Calculated properties

Formula, Symmetry, System, Method, Remark, Highest Γ-point phonon frequency [cm-1], experimental value
Al5As2Ga2Sb5, R3m, -, DFT-PBEsol, without LO-TO splitting, 355, -
At2CsFr, P4/mmm, -, DFT-PBEsol, without LO-TO splitting, 54, -
AcTiAsO2, Cmcm, -, DFT-r2SCAN, without LO-TO splitting, 634, -
Sc2RhZn3, R-3m, -, PET-OMat-S (machine-learned potential), without LO-TO splitting, 284, -
Al2SSeTe, Cc, in the Ga2SeSTe lattice, DFT-r2SCAN, without LO-TO splitting, 457, -
CaF2-type CoSi2, -, [110]–[001] shear strain: +2.25%, PET-OMat-S (machine-learned potential), without LO-TO splitting, 346, -
Ba3Hf2MoO9, C2/m, -, r2SCAN+U, without LO-TO splitting, 798, -
Br2H4MgO2, C2/m, -, DFT-PBEsol, without LO-TO splitting, 3389, -
F7LaTi, P21/c, -, DFT-r2SCAN, without LO-TO splitting, 699, -
Sr2Mg2ZnIn3Si4, Cm, -, PET-OMat-S (machine-learned potential), without LO-TO splitting, 248, -
Ag3Cu, P4/nmm, -, SevenNet-0 (machine-learned potential), without LO-TO splitting, 194, -
F6FeSc, R-3, -, r2SCAN+U, without LO-TO splitting, 637, -
BaSrAgBi, F-43m, at 2 GPa, GAM, without LO-TO splitting, 104, -
WMoO5, Pmma, -, DFT-PBEsol, without LO-TO splitting, 764, -
Pt8V, I4/mmm, -, DFT-r2SCAN, without LO-TO splitting, 189, -
HfSe2Te2V, P-6m2, in the HfMoSe2Te2 lattice, rVV10, without LO-TO splitting, 285, -
double perovskite Ba2CdWO6, Fm-3m, at 6 GPa, DFT-PBEsol, without LO-TO splitting, 878, "Ba2CdWO6 (Fm-3m) at ambient pressure: highest zone-centre phonon 845 cm⁻¹ (powder, Raman)"
Al3Au4Ca, P4/mmm, -, DFT-HSE06, without LO-TO splitting, 263, -
ordered AlP0.25As0.75, Amm2, -, DFT-PBEsol, without LO-TO splitting, 400, -
Bi2Cr3, R-3m, -, DFT-PBEsol, without LO-TO splitting, 326, -
CdSeSnTe, Pmn21, -, DFT (LDA), without LO-TO splitting, 124, -
Ba7W4O19, C2/m, -, r2SCANh, without LO-TO splitting, 870, -
ordered NbGa0.5Al1.5, R-3m, -, DFT-r2SCAN, without LO-TO splitting, 542, -
GeMgRb2Te4, I-42m, -, DFT-PBEsol, without LO-TO splitting, 261, -
In4SnO8, C2/m, "-2.4% uniaxial strain along [001], other dimensions held", DFT-PBEsol, without LO-TO splitting, 697, -
CaH2O12P4, P21/c, -, DFT-r2SCAN, without LO-TO splitting, 2866, -
Ge5Pb, Imm2, -, DFT-PBEsol, without LO-TO splitting, 270, -
As5Ga7Sb2, R3m, -, PET-OMAD-S+D3(BJ) (machine-learned potential), without LO-TO splitting, 270, -
AgF6Ru, P-31c, -, DFT-r2SCAN, without LO-TO splitting, 678, -
K2O4Ru, Pnma, -, DFT-r2SCAN, has imaginary modes; without LO-TO splitting, 861, -
CGaV3, Cmcm, -, DFT-r2SCAN, without LO-TO splitting, 699, -
AuBa2Mg, P3m1, -, DFT-PBEsol, without LO-TO splitting, 208, -